Simulation summary

* Na3ZnH5 (sodium zinc hydride) (I4/mcm, no. 140): HSE06 calculated E_gap 4.45 eV
* KF (Fm-3m), on the r2SCAN structure: CAM-B3LYP calculated E_gap 11.39 eV [measured: band gap = 10.7 eV (rocksalt)]
* Ga5P3Sb2 (R3m, no. 160), +3% isotropic strain within the (11-20) plane: MS-PBEl calculated E_gap 0.00 eV
* RhCaSbO6 (P-31c, no. 163): HSE06 calculated E_gap 0.97 eV
* RbKAuAs (rubidium potassium gold arsenide) (Amm2, no. 38): HSE06 calculated E_gap 1.52 eV
* CrHoO4F (C2/m, no. 12): HSE06 (remark: 4f levels left out) calculated E_gap 3.76 eV
* orthorhombic PdS2 (Pbca): HSE06 calculated E_gap 0.81 eV [measured: band gap = 0.8 eV (powder, upper end of quoted experimental range 0.7-0.8 eV)]
* Cs2HfBr5I (I4mm), +1% uniaxial strain along [110]: r2SCANh calculated E_gap 3.76 eV
* K2CaTiSe4 (potassium calcium titanium selenide) (P2/m, no. 10): r2SCAN+rVV10 calculated E_gap 0.38 eV
* cubic boron nitride: QSGW calculated E_gap 6.75 eV [measured: band gap = 6.2 eV (cubic, indirect)]
* YCu3O6H6Cl3 (P-3m1, no. 164): r2SCAN+U calculated E_gap 2.38 eV
* intermetallic TaRhCoZn (I-4m2, no. 119), external pressure of 5 GPa: HSE06 calculated E_gap 0.00 eV
* Ni5Al6O14 (nickel aluminum oxide) (Cmmm, no. 65): HSE06 calculated E_gap 4.08 eV
* intermetallic TaW5Cr (Fmm2, no. 42): GAM calculated E_gap 0.00 eV
* C6H4ClP3 (P-1, no. 2): HSE06+D3(BJ) calculated E_gap 1.09 eV
* silicon(IV) selenide (SiSe2) (I-42d, no. 122): HSE06 calculated E_gap 3.44 eV [measured: SiSe2 (phase not stated): band gap = 2.4 eV]
* Tl3IrF7 (Cm): HSE06 calculated E_gap 1.57 eV
* Li4WO5 (lithium tungsten oxide) (P-1, no. 2): r2SCAN calculated E_gap 3.98 eV [measured: band gap = 4.12 eV (powder, UV-Vis diffuse reflectance)]
* LuCdF5 (lutetium cadmium fluoride) (P2_1/c, no. 14): PBE0 calculated E_gap 7.58 eV
* Hg5Se4Te (R3m, no. 160), under uniaxial strain of +2.4% in the [0001] direction: r2SCAN calculated E_gap 0.00 eV
* Zr2TaC2 (zirconium tantalum carbide) (C2/c, no. 15): r2SCAN calculated E_gap 0.00 eV
* strontium fluorotitanate (SrTiF6) (Fm-3m, no. 225), (110)-oriented surface, film thickness 9.1 Å: HISS calculated E_gap 6.33 eV
* Sc3Se2S2 (C2/m, no. 12), under uniaxial strain of -1% in the [010] direction: r2SCAN calculated E_gap 0.00 eV
* KCsMg2P2 (potassium cesium magnesium phosphide) (P4mm, no. 99): N12-SX calculated E_gap 2.14 eV
* Al2Te5 (Cmc21), +2% biaxial strain in the (001) plane, other dimensions held: HSE06+D3 calculated E_gap 1.60 eV
* Y2GaBi (Cmcm): r2SCAN+rVV10 calculated E_gap 0.00 eV
* Ba2Mn2FeCoP4 (C222), at 9 GPa: HSE06 calculated E_gap 0.00 eV
* C6H4F8N2O6 (P-1, no. 2), +1.6% isotropic strain within the (100) plane: evGW@r2SCAN calculated E_gap 10.49 eV
* Ga4B2As3Sb3 (P3m1, no. 156), +1% isotropic strain within the (0001) plane: N12 calculated E_gap 0.00 eV
* intermetallic Ba2Au3 (R-3m, no. 166), (10-11)-oriented surface, film thickness 12.2 Å: HSEsol calculated E_gap 0.00 eV
* SO2 (P21), at 3 GPa: DD-r2SCANH calculated E_gap 5.77 eV
* MgZnO2 (R3m), at 2 GPa: ωB97X calculated E_gap 8.43 eV [measured: Mg0.5Zn0.5O (alloy): band gap = 4.5 eV (film)]